Simulation summary

Calculations on Li3Ba2NbN4 in C2/c with r²SCAN + SOC yield a r2SCAN+SOC band gap of 2.82 eV.

With r²SCAN, we obtain for tetragonal LiGaV4O8 in I-4, tetragonal an antiferromagnetic transition temperature of 78 K, a molecular-field ordering temperature of 250 K, a Weiss temperature θ_W of -80 K, a magnon energy bandwidth of 115 meV and a spin-wave velocity v_sw (maximum) of 22 km/s.

Calculations on monoclinic Ca2PtSi2 in C2/m, monoclinic with r²SCAN yield an absorption cross section per unit volume of a small sphere in water from 400 to 700 nm of 22 μm²/μm³ and an absorption cross section per unit volume of a small sphere in water from 700 to 1350 nm of 7.3 μm²/μm³.

With r²SCAN + SOC, we obtain for La3O3(PO4) in C2/m a valence-band spin splitting of 0.00 meV, a spin-splitting parameter α of the valence band of 0.00 eV Å, a magnitude of the conduction-band spin splitting of 0.00 meV and a conduction-band spin-splitting coefficient α of 0.00 eV Å.

Calculations on rock-salt NaCl in Fm-3m (+2.4% biaxial strain in the (110) plane) with r²SCAN yield an average volume per atom of 22.5 Å^3/atom. Measurements on unstrained NaCl (Fm-3m) find a volume of 22.19 Å³/atom (diffraction).

Calculations on monoclinic Ni2CuZn8 in C2/m, monoclinic with r²SCAN yield a ħω_p (intraband, unscreened) of 6.85 eV, a smallest principal value of unscreened ħω_p of 6.10 eV, a lowest plasmon energy of 13.26 eV, a −ε_1/ε_2 at 633 nm of 0.32, a solar absorptivity of the opaque material of 30 % and a VLT (10 nm film) of 20 %.

Calculations on tetragonal ThRh2Cd in P4/mmm, tetragonal with r²SCAN yield a D(E_F) with spin-orbit interaction of 0.19 per eV per atom.

Calculations on tetragonal Ca2Bi in I4/mmm, tetragonal with r²SCAN shifted to the HSE06 gap + SOC yield a long-wavelength refractive index of 3.37, a high-frequency dielectric constant ε_∞ of 11.4, a refractive index n (λ = 589 nm) of 3.38, a long-wavelength birefringence of 0.262, a birefringence Δn at 589 nm of 0.838 and a direct absorption onset at α = 1 μm⁻¹ of 0.71 eV.

With r²SCAN+rVV10, we obtain for amorphous Si37Se63 (remark: a learned potential made the glass) an optical relative permittivity ε_opt of 4.92 and a static permittivity ε_s of 6.49.

With r²SCAN, we obtain for cubic Co3PdMn4 in Im-3m, cubic an average volume per atom of 12.5 Å^3/atom.

With r²SCAN with HSE06 band edges, we obtain for thulium incorporated on the sodium sublattice (Tm(Na)) in tetragonal NaLi3SiO4 in I41/a, tetragonal (remark: further charges may be stable) a number of unpaired electrons outside 4f shells in charge state +2 of 0.00, a number of unpaired electrons outside 4f shells in charge state +1 of 1 and a number of unpaired electrons outside 4f shells in charge state 0 of 0.00.

With GW (G0W0@HSE06), we obtain for Rb2MgIBr3 in Immm (at 3 GPa) a calculated VBM–CBM gap of 6.22 eV.

Calculations on Rh2P(100) [Fm-3m]/NbAs(001) [I41md] with r²SCAN+rVV10 yield a shortest interatomic distance across the interface of 2.52 angstrom.

With r²SCAN+rVV10, we obtain for rhombohedral Pb2SeI2 in R-3m, rhombohedral a magnitude of C_Q(I) of 81.7 MHz and a highest ν_NQR(I) of 24.5 MHz.

With r²SCAN, we obtain for monoclinic NiB4 in Cm, monoclinic an electric field gradient V_zz at Ni of 5.50 ×10²¹ V/m², an EFG asymmetry (Ni) of 0.72, a magnitude of C_Q(Ni) of 21.5 MHz and a highest ν_NQR(Ni) of 11.7 MHz.

With r²SCAN, we obtain for Cm in P63/mmc a density of 13.08 g/cm³, an energy relative to competing phases of 5 meV atom⁻¹, an atomization energy per atom of 3.78 eV/atom and a density of states at the Fermi energy of 1.16 per eV per atom.

With r²SCAN, we obtain for NaAl(PO4)F in C2/c an average volume per atom of 10.2 Å^3/atom. In the lab, it shows a volume of 10.22 Å³/atom (diffraction).

Calculations on amorphous In2O3–Ga2O3–ZnO (67 mol% In2O3, 16.5 mol% Ga2O3, 16.5 mol% ZnO) with r²SCAN+rVV10 (remark: a learned potential made the glass) yield a density of 6.546 g/cm³, a Young's modulus E of 117.194 GPa, a mean cation coordination number of 5.350, a bond length averaged over all bonds of 2.110 angstrom and a formation energy relative to the pure elements of -1.806 eV/atom.

Calculations on HgS2O7 in P21/c with r²SCAN yield a Hg-projected mean phonon frequency of 73 cm^-1, a S-projected mean phonon frequency of 658 cm^-1 and an O-projected mean phonon frequency of 501 cm^-1.

With SOGGA, we obtain for tetragonal Sr2Rh4Sn3Bi in P-4m2, tetragonal a D(E) averaged from about 0.4 eV below to about 0.4 eV above E_F of 0.610 states/eV per atom.

Calculations on triclinic nickel titanate in P1, triclinic with r²SCAN+U yield a convex hull distance ΔE_hull of 15 meV atom⁻¹ and a density of 5.06 g/cm³. In experiments on NiTiO3 (hexagonal, R-3), the density is 5 g/cm³ (298 K).

With r²SCAN+D3(BJ), we obtain for orthorhombic copper metasilicate in Pmma, orthorhombic (+3% strain along [010], no Poisson relaxation) (remark: not the ground state) a highest spin magnetic moment among all atomic sites of 0.723 μ_B, an E(ε) − E(0) of 11.62 meV atom⁻¹ and a σ (uniaxial, tension positive) of 10.88 GPa.

With r²SCAN, we obtain for the 121Sb Mössbauer parameters of hexagonal Hf3Ti3NiSb2 in P-62m, hexagonal a Sb IS vs. InSb of 2.45 mm/s, a Sb quadrupole interaction eQV_zz of 0.74 mm/s, an electric field gradient V_zz at Sb of -1.69 ×10²¹ V/m² and an EFG asymmetry (Sb) of 0.16.

With HSE, we obtain for hexagonal hafnium nitride in P-62m, hexagonal a calculated VBM–CBM gap of 0.00 eV. When HfN (Fm-3m) is measured, the band gap is 0 eV (a metal, no gap).

Calculations on triclinic CuPt2TiO7 in P-1, triclinic with r²SCAN+U yield a net magnetization of 0.00 μB per atom.

Calculations on the (110) surface of tetragonal HgSb2 in I41/amd, tetragonal (6.2 Å thick film) with HSE12s yield a calculated VBM–CBM gap of 0.00 eV.

With PBE0, we obtain for a vacancy–scandium defect pair (V(O)–Sc(Hf)) in ordered Hf0.5Zr0.5O2 in Pc, monoclinic (ordered alloy phase) a binding energy (isolated defects minus complex) for Sc(Hf)[0] + V(O)[+2] → (Sc(Hf)-V(O))[+2] of 0.48 eV, a binding energy (isolated defects minus complex) for Sc(Hf)[−1] + V(O)[+2] → (Sc(Hf)-V(O))[+1] of 0.78 eV, a binding energy (isolated defects minus complex) for Sc(Hf)[−1] + V(O)[+1] → (Sc(Hf)-V(O))[0] of 0.44 eV, a binding energy (isolated defects minus complex) for Sc(Hf)[−1] + V(O)[0] → (Sc(Hf)-V(O))[−1] of 0.02 eV, a binding energy (isolated defects minus complex) for Sc(Hf)[−1] + V(O)[−1] → (Sc(Hf)-V(O))[−2] of -0.20 eV and a binding energy (isolated defects minus complex) for Sc(Hf)[−1] + V(O)[−2] → (Sc(Hf)-V(O))[−3] of -0.29 eV.

With r²SCAN, we obtain for the (100) surface of orthorhombic BiScO4 in Cmmm, orthorhombic (O-terminated, with BiScO2 beneath) a WF of 7.38 eV.

With r²SCAN+rVV10, we obtain for monoclinic InGa2Sb3 in Cc, monoclinic (temp. 600 K) a lattice thermal conductivity along the a axis of 6.2 W m-1 K-1, a lattice thermal conductivity along the b axis of 5.6 W m-1 K-1 and a lattice thermal conductivity along [001] of 5.9 W m-1 K-1.

With r²SCAN+rVV10 with HSE06 band edges, we obtain for RbYS2(0001) [R-3m] covered by NaYS2(0001) [R-3m] a valence band offset of the film with respect to the substrate of -0.168 eV and a conduction band offset of the film with respect to the substrate of -0.208 eV.

Calculations on CoRh2 in P-3m1 with r²SCAN yield a ħω_p (intraband, unscreened) of 6.65 eV, a smallest principal value of unscreened ħω_p of 3.92 eV, a lowest plasmon energy of 9.40 eV, a −ε_1/ε_2 at 633 nm of 0.96, a solar absorptivity of the opaque material of 20 % and a VLT (10 nm film) of 13 %.

With r²SCAN+rVV10, we obtain for ZrH2(101) [I4/mmm]/AgAlTe2(103) [I-42d], coincidence cell 4 a shortest interatomic distance across the interface of 2.43 angstrom and a potential step due to the interface dipole of -0.952 eV.